B1 NaCl: calculated and measured properties

### Formation energy
| source | value | notes |
|---|---|---|
| lab | -411.3 kJ/mol, or -2.131 eV/atom | formation enthalpy, cubic, 298 K |
| lab | -411 kJ/mol, or -2.1298 eV/atom | formation enthalpy, halite, 298.15 K |
| lab | -411.15 kJ/mol, or -2.1307 eV/atom | formation enthalpy, halite, 298 K |
| MS2 | -1.949 eV/atom | calculated |
| PBE+D2 | -2.023 eV/atom | calculated |
| revPBE+D3 | -2.018 eV/atom | calculated |
| SCAN | -2.117 eV/atom | calculated |
| PBE+D3(BJ) | -1.979 eV/atom | calculated |
| LAK | -2.19 eV/atom | calculated |
| r2SCAN | -2.098 eV/atom | calculated |
| HSE06+D3 | -2.095 eV/atom | calculated |
| PBEsol | -1.848 eV/atom | calculated |
| PET-OMAD-S (machine-learned potential) | -1.835 eV/atom | calculated |
| PBE0 | -1.953 eV/atom | calculated |
| PET-OMat (a learned potential that was trained on PBE), at its own relaxed structure and not DFT's | -1.811 eV/atom | calculated |
| HSE06 | -1.943 eV/atom | calculated |
| MACE-MPA-0 (a learned potential that was trained on PBE), at its own relaxed structure and not DFT's | -1.81 eV/atom | calculated |

### TO phonon
| source | value | notes |
|---|---|---|
| lab | 164 cm⁻¹ | 300 K, reststrahlen frequency |
| BLYP | 138 cm⁻¹ | calculated |
| PBEsol | 166 cm⁻¹ | calculated |
| B3LYP | 148 cm⁻¹ | calculated |
| BEEF-vdW | 156 cm⁻¹ | calculated |
| PET-MAD, harmonic, on a structure that the potential relaxed and DFT didn't | 173 cm⁻¹ | calculated |
| PBE0 | 158 cm⁻¹ | calculated |
| r2SCAN | 174 cm⁻¹ | calculated |
| LAK | 185 cm⁻¹ | calculated |
| vdW-DF3-opt2 | 175 cm⁻¹ | calculated |
| LDA | 189 cm⁻¹ | calculated |
| PBE | 151 cm⁻¹ | calculated |
| HSE06 | 157 cm⁻¹ | calculated |
| vdW-DF2 | 163 cm⁻¹ | calculated |
| HSE06+D3 | 188 cm⁻¹ | calculated |

### Heat capacity at 300 K
| source | value | notes |
|---|---|---|
| lab | 49.8 J/(mol K) | heat capacity, rock salt, 273 K |
| lab | 50.5 J/(mol K) | heat capacity, 298.15 K, evaluated compilation |
| LDA | 49.64 J/(K mol NaCl) | calculated |
| PET-OMAD-S (machine-learned potential) | 50.34 J/(K mol NaCl) | calculated |
| PBE | 51.06 J/(K mol NaCl) | calculated |
| r2SCAN+rVV10, quasi-harmonic to first order, at constant pressure, with the electrons' part, if any | 49.8 J/(K mol NaCl) | calculated |
| PBEsol | 50.48 J/(K mol NaCl) | calculated |

### Shear modulus
| source | value | notes |
|---|---|---|
| lab | 14.6 GPa | - |
| lab | 14.7 GPa | halite, 298 K |
| lab | 15 GPa | halite |
| lab | 14.71 GPa | 300 K, isotropic average from single-crystal constants |
| BLYP | 13.4 GPa | calculated |
| optB86b-vdW | 16.5 GPa | calculated |
| HSE06 | 15.3 GPa | calculated |
| PBEsol+SOC | 15.28 GPa | calculated |
| MS2 | 17.9 GPa | calculated |
| PBE | 14.28 GPa | calculated |
| PBEsol | 15.28 GPa | calculated |
| RPBE | 12.4 GPa | calculated |
| SevenNet-l3i5 (machine-learned potential) | 13.83 GPa | calculated |
| r2SCAN | 17.1 GPa | calculated |
| r2SCAN+rVV10 | 18 GPa | calculated |
| revTPSS | 15.2 GPa | calculated |
| PBE0 | 15.4 GPa | calculated |
| LDA | 17.9 GPa | calculated |

### Transverse speed of sound
| source | value | notes |
|---|---|---|
| lab | 2.58 km/s | 298 K, isotropic medium value |
| lab | 2.61 km/s | Voigt-Reuss-Hill average of measured elastic constants |
| SevenNet-l3i5 (machine-learned potential) | 2.562 km/s | calculated |
| revPBE | 2.51 km/s | calculated |
| LDA | 2.74 km/s | calculated |
| TPSS | 2.55 km/s | calculated |
| PBEsol+SOC | 2.632 km/s | calculated |
| PBEsol | 2.634 km/s | calculated |
| optB88-vdW | 2.77 km/s | calculated |
| PBE | 2.609 km/s | calculated |
| r2SCAN | 2.79 km/s | calculated |
| BLYP | 2.57 km/s | calculated |
| r2SCAN+rVV10 | 2.84 km/s | calculated |
| PBEsol+D3(BJ) | 2.779 km/s | calculated |
| BEEF-vdW | 2.71 km/s | calculated |
| PBE+D3(BJ) | 2.723 km/s | calculated |

### C44
| source | value | notes |
|---|---|---|
| lab | 12.6 GPa | rocksalt, single crystal, adiabatic |
| lab | 12.8 GPa | B1 rocksalt, 300 K, earlier experiment |
| HSE06+D3 | 13.5 GPa | calculated |
| r2SCAN+D4 | 13.8 GPa | calculated |
| rev-vdW-DF2 | 12.7 GPa | calculated |
| PBEsol | 11.93 GPa | calculated |
| r2SCAN+D3 | 13.9 GPa | calculated |
| HSE06 | 13.1 GPa | calculated |
| BLYP | 12.7 GPa | calculated |
| PBE0 | 13.1 GPa | calculated |
| vdW-DF2 | 13.2 GPa | calculated |
| SCAN | 14.6 GPa | calculated |
| LDA | 12.87 GPa | calculated |
| PBE+D3 | 12.5 GPa | calculated |
| revTPSS | 12.3 GPa | calculated |
| PBE | 12.28 GPa | calculated |